DFT (r2SCAN) gives the Ca-Cu-Ga compound Ca2CuGa in #11 a lightness (L*) of 82, a colour parameter a* of 3, a CIE 1976 b* coordinate of 5 and a chroma C* of 6.
DFT (r2SCAN) gives the Ac-Pd-Au compound AcPd3Au2 in #191 an interband part of Im ε(ω) at a photon energy of 3 eV of 12 and an interband part of Im ε(ω) at a photon energy of 5 eV of 6.4.
DFT (r2SCAN) predicts that aluminum iridium fluoride (AlIrF6) in #148 has a first-neighbor distance r(Al–F) of 1.81 Å and a first-neighbor distance r(Ir–F) of 2.01 Å.
r2SCAN+rVV10 with HSE06 band edges gives Zr on Y's site in BaYCuSe3 in Cmcm (in the growth that favours it most) (remark: further charges may be stable) a formation energy at the VBM for charge state +1 of -0.74 eV, a formation energy at the VBM for charge state 0 of 0.65 eV and a formation energy at the VBM for charge state -1 of 3.00 eV.
DFT (r2SCAN) gives the Pt-Cu-Al compound PtCuAl3 in #11 a Pt 5d electron count per atom (filled states) of 9.1, an occupied Pt 5d band center relative to the Fermi level of -4.95 eV, a Cu 3d electron count per atom (filled states) of 9.7, an occupied Cu 3d band center relative to the Fermi level of -4.12 eV, an Al 3p electron count per atom (filled states) of 2.3 and an occupied Al 3p band center relative to the Fermi level of -4.33 eV.
DFT (r2SCAN) predicts that the (103) surface plane of cerium ruthenium silicide (CeRu2Si2) in #139 (Ru termination above Si) has a local moment on the cerium atoms nearest the surface of 0.97 Bohr magnetons.
r2SCAN+D3(BJ) gives BiSbAs2 in #160 (ε_[1-100] = -0.5%, uniaxial) (remark: doubtful) a ⟨v_F⟩ of 4.974 10⁵ m/s.
DFT (r2SCAN) gives the Sc-Fe-Ga-Al compound ScFe4Ga4Al4 in #139 (remark: metallic, and in good metals electrons carry most of the heat) a κ_e at room temperature (Wiedemann–Franz, PBEsol) of 32 W/mK, a B/G ratio of 1.33, a longitudinal sound velocity of 6.01 km/s, a transverse speed of sound of 3.68 km/s, a Debye velocity of 4.06 km/s, a T_Debye of 499 K and a κ_L,min of 1.3 W/mK.
MEAM (force field) gives B19 MoPt (ε_[001] = +1%, uniaxial) a min. optical phonon freq. at Γ (imag. as negative) of 75.17 cm^-1.
DFT (r2SCAN) predicts that platinum gallium tantalum oxide (PtGaTaO6) in #102 (T/K = 300) has a phonon thermal conductivity in the a direction inside one 100 nm grain of 8.0 W/mK, a κ_L ∥ b (within one 100 nm grain) of 8.0 W/mK and a grain-interior phonon thermal conductivity parallel to c at 100 nm grain size of 7.0 W/mK.
HSE06+SOC gives holes in Ga4SnSb2Te in #121 a Seebeck coefficient (1e+18 cm⁻³ doping, 600 K) of 496 uV/K, a Seebeck coefficient (1e+19 cm⁻³ doping, 600 K) of 302 uV/K, a Seebeck coefficient (1e+20 cm⁻³ doping, 600 K) of 137 uV/K and a Seebeck coefficient (1e+21 cm⁻³ doping, 600 K) of 54 uV/K.
DFT (r2SCAN) gives Gd4Zn3Si5 in Pmm2 an average Gd Bader charge of 1.50 e, an average Zn Bader charge of -0.48 e and an average Si Bader charge of -0.91 e.
DFT (r2SCAN) gives zirconium aluminum germanide (ZrAl2Ge2) in #63 a principal component of the electric field gradient at the zirconium site of -0.21 ×10²¹ V/m², a (V_xx − V_yy)/V_zz at the Zr site of 0.05, a Zr quadrupolar coupling constant C_Q (absolute value) of 0.907 MHz and a position of the highest-frequency peak in the zirconium NQR spectrum of 0.272 MHz.
DFT (r2SCAN) predicts that the V-Mo-Cr compound V2MoCr8 in #12 has a nearest-neighbour Cr–Cr distance of 2.55 Å, a first-neighbor distance r(Mo–Cr) of 2.57 Å and a first-neighbor distance r(V–Cr) of 2.57 Å.
hybrid DFT (HSE06) gives A-type Gd2O3 (under +2.25% shear between [1-100] and [0001]) (remark: without LO-TO splitting) a maximum zone-center phonon frequency (no LO-TO splitting) of 481 cm^-1. As measured, unstrained Gd2O3 (Ia-3) has a highest zone-centre phonon of 569 cm⁻¹ (powder, Raman).
r2SCAN+rVV10 predicts that strontium tin sulfide (Sr4SnS5) in #79 has a calculated band gap of the nonpolar reference structure of 1.91 eV.
DFT (r2SCAN) gives the Zr-Ir-Sn compound ZrIrSn in #190 (remark: metallic, and in good metals electrons carry most of the heat) a B/G ratio of 2.19, a longitudinal sound velocity of 4.85 km/s, a transverse speed of sound of 2.58 km/s, a Debye velocity of 2.89 km/s, a T_Debye of 321 K and a κ_L,min of 0.78 W/mK.
r2SCAN+rVV10 predicts that C18H10Cl2N2O in #2 has an E_above_hull of 393 meV/atom, an E_coh of 5.33 eV atom⁻¹ and a D_calc of 1.52 g/cm³.
hybrid DFT (HSE06) predicts that Ag2HgF5 in C2/c has a calculated E_g of 0.00 eV.
PBEsol, at 300 K with vibrations, on the crystal relaxed again in that predicts that rock-salt RbI has a cell volume per atom of 50.4 Å3/atom. When it is measured, the volume is 49.21 Å³/atom (diffraction).
DFT (r2SCAN) gives lanthanum tin germanide (La5SnGe2) in #140 a calculated E_g of 0.00 eV.
r2SCAN with HSE06 band edges gives a H interstitial (H_i) in Ca4GeP4 in #137 (defect formation energy minimized over growth conditions) a formation energy at the VBM for charge state +1 of 0.22 eV, a formation energy at the VBM for charge state 0 of 1.00 eV and a formation energy at the VBM for charge state -1 of 2.37 eV.
r2SCAN shifted to the HSE06 gap gives Cs2SiH4F2 in #12 a RI (long-wavelength limit) of 1.65, a clamped-ion dielectric permittivity ε(∞) of 2.73, an optical constant n at 589 nm of 1.68, a long-wavelength birefringence of 0.085, a birefringence at 589 nm of 0.098 and an Abbe number of 37.
r2SCAN+rVV10 gives a LaGaO3(001)/AlSb(110) stack an interfacial work of separation of 1.25 J/m2, a minimum atom–atom distance between film and substrate of 1.76 Å and a dipole potential step across the interface of -0.691 eV.